Computed values

Within MN15, K1 Li2 P1 (Fm-3m, No. 225) is found to have a theoretical smallest direct gap of 4.260 eV. Within B1WC, In1 La1 O3 (P6_3/mmc, No. 194) is found to have a theoretical smallest direct gap of 3.795 eV. Within DD-RSH-CAM, ilmenite-type ZnTiO3 (under uniaxial strain of +0.5% in the [0001] direction) is found to have a theoretical smallest direct gap of 6.012 eV. Measurements on unstrained ZnTiO3 (R-3) find a band gap of 3.1 eV. Zr2N2S (P-3m1) was studied in hybrid DFT (HSE06), where its theoretical smallest direct gap equals 2.631 eV. Within hybrid DFT (HSE06), Ba1 Cd1 O6 Pt2 (Amm2, No. 38) is found to have a theoretical smallest direct gap of 2.478 eV. Na2Ba2UO2S4 (P-1) was studied in DD-r²SCANH, where its theoretical smallest direct gap equals 3.168 eV. Within HSEsol, Li2 O1 (P4_2/mnm, No. 136) ((001) in-plane biaxial strain of +3%, no out-of-plane cell relaxation) is found to have a theoretical smallest direct gap of 4.636 eV. Within MS2, Li1 Pt1 Sn1 Y1 (F-43m, No. 216) is found to have a theoretical smallest direct gap of 1.405 eV. Within DD-PBE0, Br1 I1 Nb1 Se2 (P-1, No. 2) is found to have a theoretical smallest direct gap of 1.928 eV. KLiBe2P2 (P-3m1) was studied in DFT-PBEsol, where its theoretical smallest direct gap equals 1.737 eV. Within hybrid DFT (HSE06), Ca4Mg2Sb3As (Cm) is found to have a theoretical smallest direct gap of 1.788 eV. Within TASK, elpasolite Cs2AgBiBr6 (at a pressure of 2 GPa) is found to have a theoretical smallest direct gap of 3.223 eV. As measured, Cs2AgBiBr6 (Fm-3m) has a smallest direct gap of 2.5 eV (film, optical absorption).